{"formula": "ZrAu5Al2 intermetallic", "sg": "P4/mmm, #123", "xc": "r2SCAN meta-GGA", "remark": "the magnetic order is undecided", "largest atom-resolved magnetic moment [μ_B]": 0.23, "magnetization [T]": 0.03, "spin polarization ratio at the Fermi energy (absolute value) [%]": 16, "energy gain of the FM state over the most stable alternative spin configuration [meV per magnetic atom]": 0.0}
{"formula": "rubidium copper fluoride (RbCuF4)", "sg": "I4/mcm, #140", "xc": "HSE06 hybrid DFT", "largest atom-resolved magnetic moment [μ_B]": 1.27, "magnetization [T]": 0.00, "energy gain of the FM state over the most stable alternative spin configuration [meV per magnetic atom]": -149}
{"formula": "GdMgTl intermetallic", "sg": "P6_3/mmc, #194", "xc": "GGA-PBE", "largest atom-resolved magnetic moment [μ_B]": 7.14, "magnetization [T]": 1.09, "spin polarization ratio at the Fermi energy (absolute value) [%]": 42, "energy gain of the FM state over the most stable alternative spin configuration [meV per magnetic atom]": 1}
{"formula": "CeRhTl5 intermetallic", "sg": "P4/mmm, #123", "xc": "r2SCAN meta-GGA", "remark": "the magnetic order is undecided", "largest atom-resolved magnetic moment [μ_B]": 1.04, "magnetization [T]": 0.07, "spin polarization ratio at the Fermi energy (absolute value) [%]": 24}
{"formula": "O3-type NaCrS2", "sg": "R-3m", "observed": "ordered moment 3 μB (O3-type layered, rhombohedral, for Cr, quoted experimental value)", "xc": "r2SCAN meta-GGA", "largest atom-resolved magnetic moment [μ_B]": 2.82, "magnetization [T]": 0.49, "energy gain of the FM state over the most stable alternative spin configuration [meV per magnetic atom]": 0.0}
{"formula": "FeH", "sg": "Fm-3m", "observed": "FeH (P63/mmc): ordered moment 2.2 μB (powder, for Fe); FeH (ε' (double hcp), P63/mmc): saturation moment per atom 1.1 μB (0 K, approximate, x about 1)", "xc": "r2SCAN meta-GGA", "largest atom-resolved magnetic moment [μ_B]": 2.48, "magnetization [T]": 2.18, "spin polarization ratio at the Fermi energy (absolute value) [%]": 59, "energy gain of the FM state over the most stable alternative spin configuration [meV per magnetic atom]": 52}
{"formula": "Li2NiMnO4", "sg": "P2/c", "xc": "r2SCAN+U", "largest atom-resolved magnetic moment [μ_B]": 2.74, "magnetization [T]": 0.00, "energy gain of the FM state over the most stable alternative spin configuration [meV per magnetic atom]": -1.2}
{"formula": "manganese scandium sulfide (MnSc2S4)", "sg": "Fd-3m, #227", "observed": "ordered moment 5.27 μB (cubic spinel, single crystal, for Mn, 1.38 K, single-crystal neutron diffraction refinement)", "xc": "GGA-PBE", "largest atom-resolved magnetic moment [μ_B]": 4.04, "magnetization [T]": 0.00, "energy gain of the FM state over the most stable alternative spin configuration [meV per magnetic atom]": -15}
{"formula": "magnesium nickel oxide (MgNiO2)", "sg": "Fd-3m, #227", "xc": "r2SCAN+U", "largest atom-resolved magnetic moment [μ_B]": 1.70, "magnetization [T]": 0.63, "energy gain of the FM state over the most stable alternative spin configuration [meV per magnetic atom]": 2}
{"formula": "ScZr3Ni2", "sg": "Cmmm", "xc": "r2SCAN meta-GGA", "remark": "the magnetic order is undecided", "largest atom-resolved magnetic moment [μ_B]": 0.09, "magnetization [T]": 0.06, "spin polarization ratio at the Fermi energy (absolute value) [%]": 8, "energy gain of the FM state over the most stable alternative spin configuration [meV per magnetic atom]": 1.5}
{"formula": "potassium manganese iron sulfide (KMnFeS3)", "sg": "C222_1, #20", "xc": "r2SCAN meta-GGA", "largest atom-resolved magnetic moment [μ_B]": 4.22, "magnetization [T]": 0.73}
{"formula": "lithium iron fluoride (LiFeF4)", "sg": "Pnc2, #30", "xc": "r2SCAN+U", "largest atom-resolved magnetic moment [μ_B]": 4.03, "magnetization [T]": 0.00, "energy gain of the FM state over the most stable alternative spin configuration [meV per magnetic atom]": -53}